Simulation summary

* Rb2AgZnF6 (space group I4/mmm): r²SCAN volume per atom 15.4 Å³/atom
* trigonal Ba2SrZn2 (space group P-3m1, trigonal): DFT-LDA volume per atom 30.7 Å³/atom
* triclinic C21H16O2S (space group P1, triclinic): r²SCAN+rVV10 volume per atom 9.8 Å³/atom
* orthorhombic dirubidium chromate (space group Pnma, orthorhombic): r²SCAN volume per atom 18.5 Å³/atom; vs experiment: volume 18.45 Å³/atom (293 K, diffraction)
* tetragonal HgZnGe2Bi4 (space group I-4, tetragonal): r²SCAN volume per atom 33.3 Å³/atom
* tetragonal URu2Si2 (space group I4/mmm, tetragonal): rVV10 volume per atom 16.9 Å³/atom; vs experiment: volume 16.30 Å³/atom (diffraction)
* trigonal Li2Lu2Pd2SiGe (space group P3m1, trigonal), 3/3 SL: SevenNet-0 (machine-learned potential) volume per atom 16.4 Å³/atom
* tetragonal LaTeF (space group P4/nmm, tetragonal): GGA-PBEsol volume per atom 22.7 Å³/atom
* tetragonal Fe5Pt3PdNi (space group P4mm, tetragonal): EAM (force field) volume per atom 12.5 Å³/atom
* LiBGeS4 (space group I-4): MS0 volume per atom 18.9 Å³/atom
* tetragonal CsKTl2Cl8 (space group I-4, tetragonal): r²SCAN+rVV10 volume per atom 32.4 Å³/atom
* tetragonal SrAu4In6 (space group I-42m, tetragonal): r²SCAN volume per atom 25.3 Å³/atom